## MgGa2Se2S2 (R-3m, rhombohedral), N_S defect
r²SCAN+rVV10 with HSE06 band edges results
remark: further charges may be stable
zero phonon line (electron capture at charge 0): 1.66 eV
relaxation energy (electron capture at charge 0): 0.63 eV
mean phonon energy (electron capture at charge 0): 35 meV
lower bound on the Huang Rhys factor (electron capture at charge 0): 18.0
classical barrier to nonradiative capture (electron capture at charge 0): 0.43 eV
emission peak if radiative (electron capture at charge 0): 1.04 eV

## K2MgHf2Se6 (C2/m)
r²SCAN+rVV10 results
electrons per atom (filled shells, K 3p): 6.0
band centre from the valence band top (filled shells, K 3p): -13.70 eV
electrons per atom (filled shells, Hf 5d): 2.6
electrons per atom (filled shells, Se 4p): 4.9
band centre from the valence band top (filled shells, Se 4p): -2.18 eV

## AgGaGeSe4 (I-4, tetragonal), under uniaxial strain of +1.2% in the [100] direction
r2SCAN results
lowest optical phonon at the zone centre (negative if imaginary): 47.44 cm⁻¹
mean electronic relative permittivity: 7.502
long-wavelength refractive index (mean over directions): 2.739

## CaMgGa3 (Cmcm, orthorhombic)
r2SCAN results
electrons per atom (filled shells, Ga 4s): 1.2
band centre from the Fermi level (filled shells, Ga 4s): -6.62 eV
electrons per atom (filled shells, Ga 4p): 2.8
band centre from the Fermi level (filled shells, Ga 4p): -2.49 eV

## niocalite (Ca7NbSi4O17F)
r2SCAN results
elastic constant (C44): 55.0 GPa
elastic constant (C55): 45.4 GPa
elastic constant (C66): 51.7 GPa
elastic constant (C15): 6.3 GPa
elastic constant (C25): -5.4 GPa
elastic constant (C35): 1.7 GPa

## Mg2SiSe4 (I-42m, tetragonal)
r²SCAN+rVV10 and r²SCAN results
elastic constant (C11): 51.4 GPa
elastic constant (C12): 20.4 GPa
elastic constant (C13): 30.1 GPa
elastic constant (C33): 38.0 GPa
elastic constant (C44): 21.9 GPa
elastic constant (C66): 13.3 GPa

## SrO2 (C2/c, monoclinic)
r²SCAN+rVV10 results
volume: 14.3 Å³/atom
expt.: SrO2 (I4/mmm): volume 13.76 Å³/atom (diffraction)

## YMnGe3 (P6_3/mmc, hexagonal)
r2SCAN results
field gradient Vzz (Ge): -1.27 ×10²¹ V/m²
field gradient's asymmetry (Ge): 0.55
quadrupole coupling size (Ge): 6.00 MHz
highest NQR line (Ge): 0.974 MHz

## CaMgPtGa (Amm2)
r2SCAN results
bulk modulus: 61 GPa

## C10H9ClN2O (P-1)
r²SCAN+D3(BJ) results
remark: doubtful: the cell isn't fully relaxed
formation energy: -0.15 eV/atom

## Y5Te4S (I4/mmm)
r²SCAN+rVV10 results
wavelength (dip in reflectance): 420 nm
reflectance (dip in reflectance): 19 %

## RaCe2MnS5 (I4/mcm, tetragonal)
r2SCAN results
formation energy: -2.15 eV/atom

## Mg2TcGa3 (R-3m, rhombohedral)
r2SCAN results
wavelength (dip in reflectance): 510 nm
reflectance (dip in reflectance): 44 %

## Ca3InN3 (P6_3/m, hexagonal)
r2SCAN results
nearest neighbours (In–N): 2.10 Å
nearest neighbours (Ca–N): 2.40 Å

## BaLaAgS3 (Pnma)
r²SCAN+rVV10 results
distance to the next valence band: 0.00 eV

## CaPtGa (Pnma, orthorhombic)
r2SCAN results
remark: metallic, and in good metals electrons carry most of the heat
bulk over shear modulus: 3.60
longitudinal sound speed: 3.85 km/s
transverse sound speed: 1.73 km/s
mean sound speed: 1.95 km/s
Debye temperature: 215 K
minimum lattice thermal conductivity: 0.56 W/(m K)

## ordered LaP0.5As0.5 (P4/mmm, tetragonal)
PBEsol results
density: 5.770 g/cm³
mean distance to the nearest neighbour: 3.022 Å

## Ba2CoBr6 (P21/c)
r²SCAN+U+rVV10 results
distance to the next valence band of its spin: 0.11 eV

## ordered CuGa0.5Al0.5SeS (C2, monoclinic)
r2SCAN results
remark: signs depend on the cell's orientation
Pockels coefficient (r52): 0.26 pm/V
Pockels coefficient (r63): 0.20 pm/V

## ScMg4Hf3Ir8 (Pm-3m)
r2SCAN results
net magnetic moment: 0.00 μB/atom

## K2NaSnAs2 (Ibam, orthorhombic)
r²SCAN+rVV10 results
formation energy: -0.50 eV/atom

## Ba2GaTaO6 (Fm-3m, cubic), at T = 300 K
r2SCAN results
cubic forces at classical thermal displacements percent of harmonic: 14
four phonon percent of heat carrying phonons scattering: 5
tunnelling percent of conductivity: 5

## K3As (P6_3/mmc, hexagonal)
r²SCAN+rVV10 results
bulk modulus: 16 GPa

## MgUI6 (C2/c)
r²SCAN+rVV10 results
other spins edge below the valence band top: 0.63 eV
other spins edge above the conduction band bottom: 0.97 eV

## CoSn4 (Ccce, orthorhombic)
PBEsol results
volume: 21.6 Å³/atom

## KErCl4 (C2/c, monoclinic)
r²SCAN+rVV10 results
hole mass (along a): 1.1 m_e

## PbYTaO6 (P2_1/c, monoclinic)
r2SCAN results
net magnetic moment: 0.00 μB/atom

## Rb2ZrW3O12 (C2)
r2SCAN results
energy above hull: 0.0 meV/atom
cohesive energy: 6.23 eV/atom
density: 5.81 g/cm³
formation energy with spin-orbit coupling: -2.598 eV/atom

## Ca2BiGaO6 (P21/c), at 300 K
r2SCAN results
lattice thermal conductivity: 3.9 W/(m K)
isotopically pure lattice thermal conductivity: 3.9 W/(m K)
lattice thermal conductivity in 100 nm grains: 3.0 W/(m K)
lattice thermal diffusivity: 1.4 mm²/s
isochoric heat capacity: 2.75 MJ/(m³ K)
heat capacity weighted anharmonic linewidth percent of frequency: 2.9

## CaMg2Si2 (I4/mmm)
r2SCAN results
bulk modulus: 58 GPa

## ZnFeP2O7 (P-1, triclinic)
r²SCAN+U results
formation energy: -2.25 eV/atom

## Sc3AlB4 (Pmmm, orthorhombic)
r2SCAN results
plasma frequency: 3.94 eV
rms Fermi velocity: 5.31 ×10⁵ m/s
resistivity times mean free path: 17.5 ×10⁻¹⁶ Ω m²
lowest plasma frequency: 3.37 eV
highest plasma frequency: 4.89 eV
resistivity times mean free path along best axis: 11.0 ×10⁻¹⁶ Ω m²